Simulation summary

Calculations on CaB2GeO6 (R-3) with optB88-vdW yield a lowest q = 0 optical phonon frequency ν_opt (minus sign if imaginary) of 187.7 cm^-1.
With DFT (r2SCAN), we obtain for YPd2Al (R-3m) an interband part of Im ε(ω) at a photon energy of 0.5 eV of 50, an interband part of Im ε(ω) at a photon energy of 0.75 eV of 20, an interband part of Im ε(ω) at a photon energy of 1 eV of 10, an interband part of Im ε(ω) at a photon energy of 1.25 eV of 7.6, an interband part of Im ε(ω) at a photon energy of 1.5 eV of 8.4 and an interband part of Im ε(ω) at a photon energy of 2 eV of 9.4.
Calculations on HgB4O7 (Pmn21) with DFT (r2SCAN) (remark: signs depend on the cell's orientation) yield an ionic contribution to the Pockels coefficient r13 of 3.29 pm/V, an ionic contribution to the Pockels coefficient r23 of 2.43 pm/V, an ionic contribution to the Pockels coefficient r33 of 4.56 pm/V, an ionic contribution to the Pockels coefficient r42 of 1.49 pm/V and an ionic contribution to the Pockels coefficient r51 of 0.81 pm/V.
Calculations on cubic Ga₈As₇N (F4̄3m) with DFT (r2SCAN) yield an E_form of -0.3 eV/atom.
With r2SCAN+rVV10, we obtain for rhombohedral Tl₂PbPo₂ (R3̄m) an energy above the ground-state hull of 35 meV/atom, a cohesive energy of the solid of 2.81 eV/atom, a density ρ of 9.58 g/cm^3 and a DFT+SOC formation energy of -0.173 eV/atom.
Calculations on Hf2ZrIr (P4/mmm) with DFT (r2SCAN) yield an interband part of Im ε(ω) at a photon energy of 3 eV of 13 and an interband part of Im ε(ω) at a photon energy of 5 eV of 13.
With DFT (r2SCAN), we obtain for Ba2AuZn6Al (C2/m) a number of 5p electrons per barium atom in filled states of 6.0, a band center ε_5p − EF of occupied Ba states of -14.07 eV, a number of 5d electrons per gold atom in filled states of 9.8, a band center ε_5d − EF of occupied Au states of -4.97 eV, a number of 3d electrons per zinc atom in filled states of 10 and a band center ε_3d − EF of occupied Zn states of -7.54 eV.
Calculations on Ca6SnO8 (Fm-3m) with DFT (r2SCAN) yield a Vzz at the Ca nucleus of 2.52 ×10²¹ V/m², an EFG asymmetry (Ca) of 0.65, a Ca NQCC (absolute value) of 2.48 MHz, a highest zero-field quadrupole resonance frequency of the Ca nuclei of 0.509 MHz and a Vzz at the Sn nucleus of 0.00 ×10²¹ V/m².
Calculations on BiGaO2S (P4mm) with r2SCAN with spin–orbit coupling yield a σ/τ (undoped, 900 K) of 0.00019 ×10¹⁸ per Ω m s.
Calculations on BaP8 (P-1) with DFT (r2SCAN) yield a root-mean-square displacement of Ba along one axis at 0 K of 0.042 angstrom and a root-mean-square displacement of P along one axis at 0 K of 0.052 angstrom.
With r2SCAN+rVV10, we obtain for monoclinic CeYC₂Cl₂ (Cm) a nearest-neighbour C–C distance of 1.33 angstrom, a minimum yttrium–carbon bond distance d_min of 2.33 angstrom, a minimum cerium–carbon bond distance d_min of 2.39 angstrom, a minimum yttrium–chlorine bond distance d_min of 2.74 angstrom and a minimum cerium–chlorine bond distance d_min of 2.85 angstrom.
With DFT (PBEsol), we obtain for orthorhombic VCrB₂ (Amm2) a lowest q = 0 optical phonon frequency ν_opt (minus sign if imaginary) of 274.5 cm^-1.
In the lab, unstrained Bi2Se2Te (alloy, R-3m) shows a band gap of 0.25 eV (ARPES at 10-80 K). Calculations on skippenite (Bi2Se2Te) (R-3m) (+2.4% shear strain between [1-100] and [11-20]) with r2SCAN+rVV10 yield a calculated bandgap of 0.9 eV.
Calculations on monoclinic Cd₂Sn₂As₃N (C2) with DFT (r2SCAN) yield a net magnetization of 0.0 μ_B/atom.
With r2SCAN with HSE06 band edges, we obtain for a Na-on-Ca antisite defect (Na_Ca) in devitrite (Na₂Ca₃Si₆O₁₆) (Wyckoff 2i, at 0.47 0.62 0.62 in direct coordinates) (remark: further charges may be stable) a luminescence band width at 300 K for capture of an electron by the defect with charge 0 of 0.81 eV.
With r2SCAN with spin–orbit coupling, we obtain for Cs3KHg2Cl8 (P-3m1) a r2SCAN Eg w/ SOC of 3.55 eV.